Q: What does r2SCAN meta-GGA give for Pd₂Au (Immm, No. 71)?
A: The density of electronic states at εF is 1.10 per eV per atom.

Task: estimate the HSE06 + spin-orbit coupling result for PbS₂ (I4/mcm, No. 140).
Answer: 300 K intrinsic carrier concentration 3e+16 cm⁻³, 600 K intrinsic carrier concentration 9.9e+17 cm⁻³ and 900 K intrinsic carrier concentration 4.2e+18 cm⁻³

Q: What does r2SCAN+rVV10 give for C₆H₄ClCu₂N₅ (Cc, No. 9)?
A: The effective mass of holes at 2° to the c-axis is 7.8 m_0 and the hole mass along the b-axis is 18 m_0.

Task: estimate the HSE06 hybrid DFT result for Na₃GaH₆ (Cmc2₁, No. 36).
Answer: theoretical band gap 3.52 eV

Task: estimate the r2SCAN+rVV10 result for CrTiSe₄ (P2/m, No. 10).
Answer: local magnetic moment on Cr 2.64 μB and local magnetic moment on Ti 0.06 μB

Q: What does r2SCAN meta-GGA give for Ti4Nb3Mo4 (C2/m)?
A: The ρ × λ (worst axis) is 15.1 ×10⁻¹⁶ Ω m².

Q: What does r2SCAN meta-GGA give for Mg₂Ag₅Sn (I4/mmm, No. 139)?
A: The density of states at the Fermi level with spin-orbit coupling is 0.28 per eV per atom.

Task: estimate the r2SCAN meta-GGA result for In₄Sn₅Bi (P4/mmm, No. 123).
Answer: In-5s N(EF) per eV per In atom 0.14, In-5p N(EF) per eV per In atom 0.23, Sn-5s N(EF) per eV per Sn atom 0.077, Sn-5p N(EF) per eV per Sn atom 0.42, Bi-6s N(EF) per eV per Bi atom 0.030 and Bi-6p N(EF) per eV per Bi atom 0.48

Task: estimate the r2SCAN+D3(BJ) result for C₃H₁₂GaN (R3m, No. 160).
Answer: hole conductivity effective mass (directional harmonic mean) 2.062 m_0

Task: estimate the r2SCAN+rVV10 with HSE06 band edges result for the Hgᵢ defect in ordered Hg₀.₂₅Cd₀.₇₅Cl₂ (R3̄m, No. 166) (remark: further charges may be stable).
Answer: (2+/+) thermodynamic transition level above the valence band edge 2.24 eV, (2+/+) thermodynamic transition level below the conduction band edge 1.54 eV, (+/0) thermodynamic transition level above the valence band edge 2.38 eV and (+/0) thermodynamic transition level below the conduction band edge 1.39 eV

Q: What does r2SCAN+U give for K₃Ni₂SbO₆ (P6₃22, No. 182)?
A: The shear modulus G is 61 GPa and the elastic modulus (E) is 155 GPa.

Q: What does r2SCAN + spin-orbit coupling give for electrons in Zn3Ti2O7 (Cmc21)?
A: The (PF/τ)_max (300 K) is 23 ×10¹⁰ W/(m K² s), the (PF/τ)_max (600 K) is 44 ×10¹⁰ W/(m K² s) and the (PF/τ)_max (900 K) is 51 ×10¹⁰ W/(m K² s).

Task: estimate the r2SCAN + spin-orbit coupling result for Ba₆Ge₂NF (P2₁/c, No. 14) (remark: The undoped crystal's own electrons and holes change the coefficient by 10 μV/K or more up to 10¹⁸ per cm³ at 600 K and up to 10¹⁹ at 900 K, and the second set's often at heavier doping and lower temperature too. Those values hang on the gap, and on giving electrons and holes the same relaxation time. r2SCAN usually makes a gap too narrow. HSE06 gives these bands a gap of 0.78 eV).
Answer: thermopower S at 300 K (undoped, direction of third-highest electrical conductivity) 512 μV K⁻¹, thermopower S at 600 K (undoped, direction of third-highest electrical conductivity) 276 μV K⁻¹ and thermopower S at 900 K (undoped, direction of third-highest electrical conductivity) 168 μV K⁻¹

Q: What does r2SCAN+U give for TlMgPuCl6 (P-31c)?
A: The Cl 3p PDOS per atom integrated over occupied states is 5.5 and the chlorine 3p band centre (filled states only, valence band top at zero) is -2.78 eV.

Q: What does r2SCAN meta-GGA give for CuAuSe₃S (P2₁/m, No. 11)?
A: The volume per atom is 21.9 Å^3/atom.

Task: estimate the HSE06 on a learned potential's paths result for migration of the La interstitial in cubic La₂O₃ (ion charge: 3, path: the easiest).
Answer: migration barrier 1.10 eV

Q: What does r2SCAN + spin-orbit coupling give for holes in the valence band of Al₂SeO₆ (Pnnm, No. 58)?
A: The (PF/τ)_max (300 K) is 6.5 ×10¹⁰ W/(m K² s), the (PF/τ)_max (600 K) is 17 ×10¹⁰ W/(m K² s) and the (PF/τ)_max (900 K) is 24 ×10¹⁰ W/(m K² s).

Task: estimate the r2SCAN meta-GGA result for Au6Ga2Sn (C2/m).
Answer: Vzz(Ga) 4.61 ×10²¹ V/m², gallium electric field gradient (EFG) asymmetry parameter 0.31, Ga quadrupolar coupling constant CQ (absolute value) 19.0 MHz, position of the highest-frequency peak in the gallium NQR spectrum 9.67 MHz, Vzz(Sn) 19.5 ×10²¹ V/m² and tin electric field gradient (EFG) asymmetry parameter 0.21

Q: What does r2SCAN with HSE06's shift give for amorphous Zr₀.₅₇Al₀.₂₇Y₀.₁₆O₁.₅₃N₀.₁₇ (remark: a learned potential made the glass)?
A: The theoretical optical band gap (Tauc) is 4.05 eV and the refractive index n at λ = 633 nm is 2.127.

Task: estimate the r2SCAN+rVV10 result for amorphous Ge₃₆Si₂₇Te₃₇ (remark: a learned potential made the glass; this method failed its lab check; its conductivities tend to be low).
Answer: thermal conductivity (Allen-Feldman, 100 K) 0.159 W/m·K, thermal conductivity (Allen-Feldman, 150 K) 0.171 W/m·K, thermal conductivity (Allen-Feldman, 200 K) 0.177 W/m·K, thermal conductivity (Allen-Feldman, 250 K) 0.179 W/m·K, thermal conductivity (Allen-Feldman, 400 K) 0.183 W/m·K and thermal conductivity (Allen-Feldman, 500 K) 0.183 W/m·K

When unstrained TaPd2 (Immm) is measured, the volume is 15.36 Å³/atom (diffraction).
Task: estimate the SCAN+rVV10 result for TaPd2 (Immm) (-1.5% biaxial strain in the (100) plane).
Answer: volume per atom 15.1 Å^3/atom

As measured, NaMnPO4 (Pnma) has a refractive index of 1.674 (natrophilite, at 589 nm, middle principal value).
Q: What does r2SCAN+U shifted to the HSE06 gap give for maricite NaMnPO₄ (Pnma, No. 62)?
A: The long-wavelength index of refraction is 1.66, the clamped-ion dielectric permittivity ε(∞) is 2.76, the n at 589 nm is 1.68, the long-wavelength birefringence is 0.008, the Δn(589 nm) is 0.009 and the constringence is 63.

Task: estimate the r2SCAN meta-GGA result for Ca₂ScF₇ (P2₁/c, No. 14).
Answer: Sc 3d PDOS per atom integrated over occupied states 1.0, scandium 3d band centre (filled states only, valence band top at zero) -2.24 eV, F 2p PDOS per atom integrated over occupied states 5.7 and fluorine 2p band centre (filled states only, valence band top at zero) -1.46 eV

Q: What does r2SCAN meta-GGA give for Ti2PtC (R-3m)?
A: The density of electronic states at εF is 0.59 per eV per atom.

Task: estimate the r2SCAN meta-GGA result for SrCeN2 (R-3m).
Answer: theoretical band gap 1.42 eV

Q: What does r2SCAN+rVV10 with HSE06 band edges give for the O(As) defect in ordered AlSb₀.₅As₀.₅ (I4̄2d, No. 122) (growth conditions giving the lowest defect formation energy) (remark: further charges may be stable)?
A: The E_form at the VBM (q = +1) is 2.08 eV, the E_form at the VBM (q = 0) is 3.03 eV and the E_form at the VBM (q = -1) is 3.88 eV.

Task: estimate the DFT-LDA result for NbSn₃S₈ (P3̄m1, No. 164) (under 1 GPa).
Answer: lowest zone-center optical phonon frequency (negative if imaginary) -38.58 cm⁻¹

Q: What does r2SCAN+rVV10 give for AgCuHgSnSe₄ (001) (I4̄, No. 82) (Hg (out of AgHg) termination above 2 Se)?
A: The E_vac − EF is 3.78 eV.

Q: What does r2SCAN meta-GGA give for ScPt2In (Cmcm)?
A: The real dielectric function ε1(633 nm) is -5.3 and the ε2 at 633 nm is 12.

Q: What does r2SCAN+U give for Mn₂TiO₆ (C2/m, No. 12)?
A: The bulk modulus B0 is 178 GPa.

Task: estimate the r2SCAN with HSE06 band edges result for the Al(Zn) defect in Y₂ZnS₄ (Pnma, No. 62).
Answer: unpaired electron number in the q = +1 state 0.00 and unpaired electron number in the q = 0 state 1

In the lab, YTaO4 (P2/c) shows an optical gap of 5.1 eV (at an unstated temperature, from absorption and luminescence, on a powder).
Task: estimate the DD-PBE0 result for M'-YTaO4 (P2/c).
Answer: theoretical band gap 6.26 eV